Computed values

r²SCAN+rVV10 run on KRh3Te3 in Immm finished: volume per atom = 25.6 Å^3/atom
PET-OMAD-S (machine-learned potential) run on AlB2-type HfB2 in P6/mmm, at 2.5 GPa finished: volume per atom = 9.6 Å^3/atom; vs experiment: HfB2 (P6/mmm) at ambient pressure: volume = 9.90 Å³/atom (diffraction)
GGA-PBEsol run on As1 B2 Sb1 in P4̄m2, no. 115, (001) plane strained biaxially by -0.75% finished: volume per atom = 15.5 Å^3/atom
r²SCAN run on B1 C3 Ca2 N3 in R3m, no. 160 finished: volume per atom = 15.0 Å^3/atom
r²SCAN run on Ba1 O6 Ra1 Zr2 in Fm3̄m, no. 225 finished: volume per atom = 15.1 Å^3/atom
r²SCAN+rVV10 run on Li1 Pb2 Sb1 Te4 in C2/m, no. 12 finished: volume per atom = 31.1 Å^3/atom
PET-OMAD-S (machine-learned potential) run on 2H-LiNbS₂ finished: volume per atom = 15.4 Å^3/atom; vs experiment: volume = 15.49 Å³/atom (diffraction)
r²SCAN+rVV10 run on Bi1 Ir1 Ti1 in F4̄3m, no. 216 finished: volume per atom = 20.3 Å^3/atom
r²SCAN run on Co1 Ga5 Sc1 in P4/mmm, no. 123 finished: volume per atom = 15.8 Å^3/atom
GGA-PBEsol run on Pt in Fm-3m finished: volume per atom = 15.0 Å^3/atom; vs experiment: volume = 15.09 Å³/atom (diffraction)
r²SCAN run on VN2H2 in P-3m1 finished: volume per atom = 8.0 Å^3/atom
PET-OMAD-S (machine-learned potential) run on Al1 B4 Hf1 in Pmmm, no. 47 finished: volume per atom = 9.2 Å^3/atom